First-principles data

Q: What does LC-ωPBE give for SnZrRa2O6 (space group Fm-3m) (-1% biaxial strain in the (001) plane)?
A: The computed smallest direct gap is 11.41 eV.

Q: What does HISS+SOC give for ZnY2GeO6 (space group R3)?
A: The computed smallest direct gap is 6.502 eV, the shear modulus (Hill average) is 69.11 GPa, the Young's modulus (Hill average) is 177.6 GPa, the elastic constant C11 is 318.7 GPa, the elastic constant C12 is 161.9 GPa and the elastic constant C13 is 72.58 GPa.

Task: estimate the PBE0 result for zinc molybdenum oxide (space group I41/a).
Answer: computed smallest direct gap 4.001 eV
When ZnMoO4 (P2/c) is measured, the band gap is 3.17 eV (powder, diffuse reflectance).

Q: What does TPSSh give for tricalcium dinitride (space group P-3m1) (+2.4% biaxial strain in the (10-10) plane)?
A: The computed smallest direct gap is 2.365 eV, the energy relative to the unstrained cell is 2.707 meV/atom and the mean in-plane stress, positive in tension is 1.203 GPa.
Measurements on unstrained Ca3N2 (α, anti-bixbyite, Ia-3) find a band gap of 1.55 eV.

Q: What does HSE12 give for BaSiN2 (space group I-42d)?
A: The computed smallest direct gap is 4.001 eV and the hole mass (harmonic mean over directions) is 0.714 m_e.
Experimentally, BaSiN2 (Cmce) has a band gap of 4.1 eV (powder, diffuse reflectance).

Task: estimate the SOGGA11 result for zinc-blende magnesium selenide (space group F-43m) (+1.6% biaxial strain in the (001) plane) (remark: doubtful: the cells may be in different spin or electronic states, so their differences needn't come from the stated change).
Answer: computed smallest direct gap 3.449 eV
When unstrained MgSe (zincblende, F-43m) is measured, the band gap is 4.0 eV.

Q: What does DD-r²SCANH give for Ga2GeSe (space group I-42d) (at 4 GPa)?
A: The computed smallest direct gap is 1.540 eV.

Task: estimate the HISS result for ZnAgRbO2 (space group I4mm) (on the lattice of RbKZnO2).
Answer: computed smallest direct gap 2.438 eV

Task: estimate the optB86b-vdW result for Zn6S2TeSe3 (space group P1) (-1.5% uniaxial strain along [001]).
Answer: computed smallest direct gap 1.293 eV

Task: estimate the HSE06 result for Na2YAsO4 (space group P2/m).
Answer: computed smallest direct gap 2.922 eV, hole mass (harmonic mean over directions) 0.960 m_e, shear modulus (Hill average) 57.73 GPa, Young's modulus (Hill average) 144.4 GPa, Poisson's ratio (Hill average) 0.251 and longitudinal speed of sound in a polycrystal 6.286 km/s

Q: What does PBEsol+D3(BJ) give for Al2GaP3 (space group I-4m2) (+2% biaxial strain in the (001) plane)?
A: The computed smallest direct gap is 1.446 eV.

Q: What does r2SCAN give for HfAg2Se3 (space group C2/m) (at 2 GPa)?
A: The computed smallest direct gap is 1.011 eV.

Task: estimate the HSE06+D3(BJ) result for In4S2Se3Te (space group Pm).
Answer: computed smallest direct gap 1.090 eV and median energy of the optical transitions 4.875 eV

Q: What does HSE06 give for ScYLi2S4 (space group P2/m)?
A: The computed smallest direct gap is 2.642 eV.

Q: What does DD-r²SCANH give for Al3Ga2P3Sb2 (space group Imm2)?
A: The computed smallest direct gap is 1.630 eV.

Task: estimate the r²SCAN+D3(BJ) result for Bi3SbS3Te3 (space group Pm) (-2.4% uniaxial strain along [010], other dimensions held).
Answer: computed smallest direct gap 0.661 eV